{"compound": "lead monoselenide", "space_group": "Cmcm, #63", "system": "isolated sheet, 2 layers", "method": "DFT-LDA", "cleaving energy [J m-2]": 0.5}
{"compound": "Li1 Te2 Y1", "space_group": "R3̄m, #166", "method": "WC", "computed energy band gap [eV]": 0.7}
{"compound": "bismuth selenide bromide", "space_group": "Pnma, #62", "expt.": "band gap 1.5 eV (experimental value quoted from Springer Materials)", "method": "hybrid DFT (HSE06)", "computed energy band gap [eV]": 2.1}
{"compound": "C1 Ge3 Si3 Sn1", "space_group": "P1, #1", "method": "GFN1-xTB (tight binding)", "computed gap between the highest occupied and lowest unoccupied levels [eV]": 0.000}
{"compound": "AgSe2Br6", "space_group": "P-1", "method": "r²SCAN+rVV10", "net spin moment [Bohr magnetons per atom]": 0.0}
{"compound": "Na3 Ni4 O8", "space_group": "P1, #1", "method": "PBE+U", "mass density [g/cm³]": 4.37, "electronic DOS g(EF) [per eV per atom]": 0.20}
{"compound": "trisodium bismuthide", "system": "thin film exposing the (101̄0) face, about 9 Å thick, with Li for the outermost Na", "method": "hybrid DFT (HSE06)", "computed minimum direct energy gap [eV]": 0.325}
{"compound": "NaLuSi", "space_group": "F-43m", "system": "temperature: 300, grain: 50", "method": "Boltzmann equation in PET-MAD, on a structure that the potential relaxed and DFT didn't", "average lattice thermal conductivity at 300 K from the Boltzmann transport equation with a machine-learned potential [W/m·K]": 13.33, "MLIP-BTE lattice thermal conductivity κL in the best-conducting direction at 300 K [W/m·K]": 13.33, "lowest directional lattice thermal conductivity at 300 K from the Boltzmann transport equation with a machine-learning interatomic potential [W/m·K]": 13.33, "max-to-min anisotropy ratio of the phonon thermal conductivity at 300 K from BTE calculations with a machine-learned force field": 1.00, "mean phonon thermal conductivity κph at 300 K for isotopically pure material (Boltzmann transport, machine-learned force field) [W/m·K]": 13.34, "mean frequency-normalised phonon linewidth at 300 K from MLIP-based Boltzmann transport [%]": 1.4}
{"compound": "C4 Ta3 Ti1", "space_group": "Cmmm, #65", "method": "SevenNet-l3i5 (machine-learned potential)", "formation energy per atom [eV per atom]": -0.7}
{"compound": "Co2 F1 Fe1 O3", "space_group": "C2/m, #12", "method": "r²SCAN+U+rVV10", "mass density [g/cm³]": 5.23}
{"compound": "F6 Ga1 In1", "space_group": "R3̄, #148", "method": "r²SCAN+U", "formation energy per atom [eV per atom]": -2.9}
{"compound": "Cl2 K4 S3", "space_group": "Cmc2₁, #36", "method": "r²SCAN+rVV10", "mean atomic volume [A^3/atom]": 28}